Compound, Symmetry, System, measured, Functional, Remark, Result
CoY₃O₆, "R3̄, rhombohedral", -, -, HSE, -, calculated band gap 4.5 eV
rock-salt VN, Fm-3m, -, "VN (Fm-3m): C11 = 533 GPa (film, line-focus acoustic microscopy), C12 = 135 GPa (film, line-focus acoustic microscopy), C44 = 133 GPa (film, line-focus acoustic microscopy)", PBE+U, "in the listed cell's axes, as a mean over any domains of the calculated I4/mmm structure", elastic constant C11 458 GPa; elastic constant C12 107 GPa; elastic constant C13 107 GPa; elastic constant C33 458 GPa; elastic constant C44 134 GPa; elastic constant C66 134 GPa
AlAgBa, "C2/m, monoclinic", -, -, r²SCAN, -, wavelength (dip in reflectance) 550 nm; reflectance (dip in reflectance) 49 %
Gd3PdAl3Ge2, P-62m, -, -, r²SCAN, -, states at the Fermi level per eV per atom of its element (Gd 5d) 0.52; states at the Fermi level per eV per atom of its element (Gd 4f) 0.033; states at the Fermi level per eV per atom of its element (Pd 4d) 0.26; states at the Fermi level per eV per atom of its element (Al 3p) 0.23; states at the Fermi level per eV per atom of its element (Ge 4s) 0.030; states at the Fermi level per eV per atom of its element (Ge 4p) 0.15
AgNb2S4, P3m1, -, -, r²SCAN+rVV10, -, "barrier to sliding 2.86 meV/Å²; barrier to sliding, at the harder gap if there are two 2.86 meV/Å²"
Sn₃Hf₂Se₁₀, "C2/m, monoclinic", "(001) biaxial strain, ε = -0.75%", -, vdW-DF2, -, density of states within about 0.4 eV of the Fermi level 0.265 states/eV per atom
Cu2BeGeS4, I-42m, -, -, r²SCAN, signs depend on the cell's orientation, Pockels coefficient (r41) -1.44 pm/V; Pockels coefficient (r63) -1.24 pm/V
LaPd3S4, Pm-3n, -, -, r²SCAN, -, "electrons per atom (filled shells, La 5d) 1.8; electrons per atom (filled shells, La 4f) 0.3; band centre from the Fermi level (filled shells, La 4f) -2.37 eV; electrons per atom (filled shells, Pd 4d) 9.0; band centre from the Fermi level (filled shells, Pd 4d) -3.09 eV; electrons per atom (filled shells, S 3p) 4.5"